Computed values

Within DFT-r2SCAN, AuPdSi2Y [I-4m2] is found to have a 3p orbital population per Si atom (occupied states) of 3.1 and a mean energy of the filled silicon 3p states measured from the Fermi level of -3.99 eV.
Within SOGGA11, As3CdIn2PSn [Cm] (ordered, space group Cm, 50% unlike pairs) (remark: doubtful: it includes the strain energy of another functional's geometry) is found to have a relative energy vs. the Cm ordering with 67% heteroatomic pairs of 12.51 meV/atom.
Within OFR2, Fe4PdV [F-43m] (using the NbFe4Pd cell parameters) (remark: doubtful) is found to have a DOS within ~0.2 eV of EF of 0.947 states/eV per atom, a degree of spin polarisation around EF of -19.41 % and a highest spin magnetic moment among all atomic sites of 2.100 μB.
Within DFT-r2SCAN, SrAgInSn2 [I-4m2] is found to have a nearest-neighbour spacing d(Sn–Sn) of 2.82 angstrom, a shortest Ag–Sn distance of 2.89 angstrom, a shortest In–Sn distance of 2.89 angstrom and a shortest Sr–Sn distance of 3.70 angstrom.
SrLaMgIn [P4mm] was studied in DFT-r2SCAN, where its plasma energy ħω_p equals 2.74 eV, its rms electron group velocity at EF equals 3.84 ×10⁵ m/s, its ρ0λ product equals 27.3 ×10⁻¹⁶ Ω m², its lowest plasma frequency ωp equals 2.43 eV, its largest principal plasma frequency equals 2.88 eV and its product of resistivity and electron mean free path along the most favourable axis equals 25.1 ×10⁻¹⁶ Ω m².
Within DFT-HSE06, NiPt2Ag5 [Cmmm] is found to have a longitudinal sound speed in the polycrystalline material of 3.682 km/s, a transverse elastic wave velocity in the polycrystal of 1.614 km/s and a Debye temperature from elastic constants of 214.4 K.
FrMgVF6 [Imma] was studied in r2SCAN+U, where its MFA critical temperature Tc equals 5.6 K, its paramagnetic Curie temperature θp equals -5.6 K, its energy width of the spin-wave spectrum equals 1.5 meV, its maximum spin wave speed c_max equals 0.82 km/s and its slowest spin-wave velocity vsw equals 0.09 km/s.
Within DFT-r2SCAN, F6Hg3P [P-31m] is found to have an unscreened free-carrier plasma energy ħω_p of 5.82 eV, a lowest of the three principal unscreened plasma energies of 0.08 eV, a position of the lowest plasmon resonance of 4.71 eV, an optical transparency window width ΔE above the plasmon of 3.48 eV, a negative of the ratio of the real to the imaginary part of the permittivity at 633 nm of 9.3 and an αs (opaque sample) of 35 %.
Within SevenNet-0 (machine-learned potential), Ca4F4SSe [C2/m] is found to have a formation energy of -3.14 eV/atom.
MgVAsO6 [P-31c] was studied in DFT-r2SCAN, where its ∂Eg/∂p equals -1.9 meV/GPa, its computed ∂Eg/∂(ln V) equals 0.26 eV, its computed rate of change of the minimum vertical gap with the natural logarithm of volume equals 1.17 eV and its B equals 135 GPa.
Within DFT-r2SCAN, Zr3AlC [Cmcm] is found to have a line resistivity at 8 nm linewidth and 300 K (square cross-section, r2SCAN with any spin-orbit coupling correction) of 26.7 μΩ·cm, a r2SCAN Drude scattering time τ of electrons at 300 K, including any SOC correction of 8.9 fs, an electrical resistivity due to phonon scattering at 77 K in the Ziman approximation, using r2SCAN with any correction for spin-orbit interaction of 5.13 μΩ·cm, a ħω_p (r2SCAN, incl. any SOC correction) of 3.76 eV, a (1/ρ)(dρ/dT) of the phonon-limited resistivity at 300 K in r2SCAN with any SOC correction of 0.386 % per K and a ratio of the resistivity along the least conductive direction to that along the most conductive of 4.39.
AgAu2Co2Zn2 [C2/m] was studied in DFT-HSE06 (remark: doubtful: it relaxed to a cell whose proportions differ from the given one's by over 8%), where its magnetic moment per atom equals 0.55 μ_B/atom.
Ca3GaSb3 [Cmce] was studied in r2SCAN+rVV10, where its EFG Vzz (Ga) equals -2.01 ×10²¹ V/m², its Ga-site field-gradient asymmetry parameter equals 0.44, its magnitude of the Ga quadrupole coupling constant equals 8.32 MHz and its highest Ga NQR frequency equals 4.29 MHz.
Within DFT-r2SCAN, BaRhSn2 [Cmcm] is found to have an average atomic basin volume of barium from Bader analysis of 28.2 Å³, an average atomic basin volume of rhodium from Bader analysis of 23.3 Å³ and an average atomic basin volume of tin from Bader analysis of 28.0 Å³.
The complex formed by B at a substitutional site and a Ni interstitial in Si was studied in DFT-HSE06 (remark: shallow levels aren't counted), where its maximum stable charge equals 0 e and its lowest charge at which the defect is stable equals -1 e.
Measurements on S3SnZr (Pnma) find a band gap of 1.21 eV (powder, optical measurement) and a band gap of 1.16 eV (powder, optical measurement). S3SnZr [Pnma] was studied in r2SCAN+rVV10, where its computed direct band gap equals 1.13 eV and its bandgap calculated with spin–orbit coupling (SOC) equals 1.13 eV.
Within DFT-r2SCAN, La2AgIn3 [Cm] is found to have a magnetic moment per atom of 0.07 μ_B/atom.
GaLa2Pd2 [C2/m] was studied in DFT-r2SCAN, where its L* value equals 78, its CIELAB a* equals 2, its CIELAB yellow-blue coordinate b* equals 11 and its chroma C* equals 12.
As2K2V [Ibam] was studied in r2SCAN with spin–orbit coupling, where its orbital moment per V atom (M ∥ c) equals -0.038 μB and its V orbital moment for magnetization along [140] equals -0.013 μB.
Experiment gives unstrained GeTe (R3m) a thermal conductivity of 7 W/(m K) (300 K), a thermal conductivity of 3 W/(m K) (300 K, lattice part) and a thermal conductivity of 4.4 W/(m K). Within PET-OMAD-S (machine-learned potential), alpha-GeTe (under biaxial strain of -0.8% in the (10-10) plane) is found to have a κl,avg (300 K) of 5.751 W/(m K), an in-plane (⊥ c) lattice thermal conductivity at 300 K of 5.854 W/(m K), a lattice contribution to the c-axis thermal conductivity at 300 K of 5.546 W/(m K) and an average lattice thermal conductivity of the isotopically pure crystal at 300 K of 5.891 W/(m K).
Within PET-OMAD-S (machine-learned potential), AuCd4Zr [P6/mmm] is found to have a lowest q = 0 optical phonon frequency ν_opt (minus sign if imaginary) of -31.86 cm-1.
A neutral vacant Mg site (site 1 of 2) in Mg2Y3 [P4/mmm] (in the yttrium-rich limit, using a cell of 40 atoms) was studied in r2SCAN+SOC (remark: doubtful: it includes the strain energy of another functional's geometry), where its formation energy E_f equals 1.51 eV.
Within DFT-r2SCAN, L12 CuPt3 is found to have a plasma energy ħω_p of 6.56 eV, an rms electron group velocity at EF of 5.49 ×10⁵ m/s and a ρ0λ product of 7.06 ×10⁻¹⁶ Ω m².
A substitutional Te impurity at the Br site in ordered LiCl0.5Br0.5 [P-4m2] (1/8 substitution) was studied in DFT-PBEsol, where its total magnetization of the cell equals 1 μB and its highest spin magnetic moment among all atomic sites equals 0.334 μB.
Within DFT-r2SCAN, As2BaFeIr [I-4m2] is found to have a computed VBM–CBM gap of 0.00 eV.
O2Rb6Se [C2/m] was studied in r2SCAN+rVV10, where its average volume per atom equals 36.9 Å³ per atom.
Within r2SCAN with spin–orbit coupling, Li2S4SrTi [I-42m] is found to have a hole-band spin splitting of 0.00 meV, a valence-band spin-splitting coefficient α of 0.05 eV Å and an energy separation of the spin-split conduction bands of 0.00 meV.
AuInGa2 [P4/mmm] (on the lattice of AuInSn2) was studied in DFT-PBEsol, where its lowest q = 0 optical phonon frequency ν_opt (minus sign if imaginary) equals -27.89 cm-1.
Within r2SCAN+U, ZnNiAs2O7 [P21/c] is found to have a magnetic moment per atom of 0.00 μ_B/atom.
Conduction electrons in α-PbO2-type F2Mg was studied in HSE06 with spin–orbit coupling, where its thermopower S with 1e+18 carriers/cm³ at 300 K equals -412 μV/K, its thermopower S with 1e+19 carriers/cm³ at 300 K equals -220 μV/K and its thermopower S with 1e+20 carriers/cm³ at 300 K equals -72 μV/K.
Within DFT-r2SCAN, 6H-BaO3Tc is found to have a formation energy of -2.42 eV/atom.
IrP [Pnma] was studied in SG4, where its DOS within ~0.4 eV of EF equals 0.380 states/eV per atom.